crystal & space group & system & theory & cell volume per atom [Å³ per atom] & experiment \\
\hline
WMoGe2Si2 & P4mm & - & LDA & 13.8 & - \\
BN & F-43m & - & MACE-MPA-0 (machine-learned potential) & 6.0 & volume = 5.91 Å³/atom (diffraction) \\
AlB2-type TiB2 & P6/mmm & at 5 GPa & MS2 & 8.3 & TiB2 (P6/mmm) at ambient pressure: volume = 8.59 Å³/atom (diffraction) \\
Ir$_2$RhSn$_3$Th$_3$ & P3m1 & - & r²SCAN & 25.5 & - \\
CaMg$_2$N$_2$ & P-3m1 & - & r²SCAN & 13.1 & - \\
Ga4Sb3P & P-43m & - & PBEsol & 26.2 & - \\
Al$_2$As$_3$Ga & Imm2 & - & PET-OMAD-S (machine-learned potential) & 22.9 & - \\
O$_5$Sb$_2$ & P-1 & - & r²SCAN & 15.5 & O5Sb2 (C2/c): volume = 11.37 Å³/atom (diffraction) \\
zinc-blende MgSe & - & - & PET-OMAD-S (machine-learned potential) & 26.2 & - \\
GaSiSr & Pmmm & - & r²SCAN & 23.9 & - \\
B$_4$Ir$_5$Mg & Immm & - & r²SCAN & 12.1 & - \\
Ca$_3$Ga$_3$Ge$_2$H$_3$Sn & R3 & - & PBEsol & 17.9 & - \\
O$_4$P$_2$SV & P4/n & - & r²SCAN+U & 18.3 & - \\
Cu$_2$H & P-3m1 & - & vdW-DF3-opt2 & 8.7 & - \\
cubic LiSbZn & - & - & r²SCAN & 21.3 & - \\
HfTaNb2C4 & I-4m2 & - & PET-OMAD-S (machine-learned potential) & 11.3 & - \\
GeMgO$_3$ ilmenite & - & at 12 GPa & PET-OMAD-S (machine-learned potential) & 9.2 & GeMgO3 (R-3) at ambient pressure: volume = 9.67 Å³/atom (diffraction) \\
CLi$_2$N$_2$ & I4/mmm & +3% biaxial strain in the (001) plane & LDA & 11.5 & unstrained CLi2N2 (I4/mmm): volume = 11.78 Å³/atom (diffraction) \\
RbAuP & Cmce & - & r²SCAN & 28.7 & - \\
P$_2$SrZn$_2$ & P-3m1 & - & HSEsol & 20.1 & - \\
β-AlCo & - & - & BLYP & 11.9 & - \\
Cl$_3$Zr & R-3c & - & optB86b-vdW & 27.3 & Cl3Zr (C2/m): volume = 40.84 Å³/atom (diffraction) \\
Nb$_8$Sb & R-3 & - & PBE & 18.4 & - \\
rock-salt CHf & - & - & LDA & 12.0 & - \\